Laboratory data

By experiment, one obtains for Hg2I2 (Hg2Cl2 type, I4/mmm, 8 atoms per cell) a cell volume of 282.1 Å³. By experiment, one obtains for YbP (NaCl type, Fm-3m, Z = 4) a cell volume of 171.4 Å³. Measurements on C8H7NO2 (P-1, 36 atoms per cell, 173 K, diffraction) yield a cell volume of 349.9 Å³. Measurements on ReB2 (P63/mmc, 6 atoms per cell, diffraction) yield a cell volume of 54.46 Å³. By experiment, one obtains for Li3N (alpha, hexagonal, P6/mmm, Z = 1, 300 K, powder XRD) a cell volume of 44.7 Å³. Measurements on BiNSr3 (cubic antiperovskite, Pm-3m, 5 atoms per cell) yield a cell volume of 141.2 Å³. Measurements on TiC (face-centred cubic, Fm-3m, Z = 4) yield a cell volume of 81.13 Å³. Measurements on CdCu2B2O6 (P21/c, 44 atoms per cell, diffraction) yield a cell volume of 474.7 Å³. Measurements on Ba2Cu3Cl2O4 (I4/mmm, 22 atoms per cell, diffraction) yield a cell volume of 420.3 Å³. By experiment, one obtains for LaNi5 (CaCu5 type, P6/mmm, 6 atoms per cell) a cell volume of 87.03 Å³. Measurements on BiOF (P4/nmm, 6 atoms per cell, diffraction) yield a cell volume of 87.95 Å³. By experiment, one obtains for CoFeMnGa (F-43m, 16 atoms per cell, powder XRD) a cell volume of 196.1 Å³. Measurements on PrBi (NaCl type, Fm-3m, Z = 4) yield a cell volume of 269.7 Å³. Measurements on ZnFe2O4 (spinel, Fd-3m, 56 atoms per cell, ceramic, 295 K, X-ray diffraction) yield a cell volume of 603.4 Å³. Measurements on Mn3Ge (tetragonal D0_22 Heusler, I4/mmm, Z = 2) yield a cell volume of 105.7 Å³. By experiment, one obtains for NdFe4Cu3O12 (Im-3, 40 atoms per cell, 300 K, diffraction) a cell volume of 396.7 Å³. By experiment, one obtains for KPH3NO3 (P21/c, Z = 8, diffraction) a cell volume of 854.7 Å³. Measurements on NdRh2Ge2 (CeAl2Ga2 type, I4/mmm, Z = 2) yield a cell volume of 178.6 Å³. By experiment, one obtains for RhSn2 (CuAl2 type, I4/mcm, 12 atoms per cell, quenched from above 500 C) a cell volume of 231 Å³. By experiment, one obtains for Nd2O2Se (hexagonal La2O3 type, P-3m1, Z = 1) a cell volume of 95.58 Å³. By experiment, one obtains for GdRh2 (MgCu2 type, Fd-3m, Z = 8, Gd-rich sample) a cell volume of 424.2 Å³. Measurements on Zr5Si3 (Mn5Si3 type, P63/mcm, Z = 2) yield a cell volume of 297.5 Å³. Measurements on TePb (Fm-3m, 8 atoms per cell, 120 K, diffraction) yield a cell volume of 266.9 Å³. Measurements on LuHO (F-43m, Z = 4, X-ray powder diffraction) yield a cell volume of 138.3 Å³.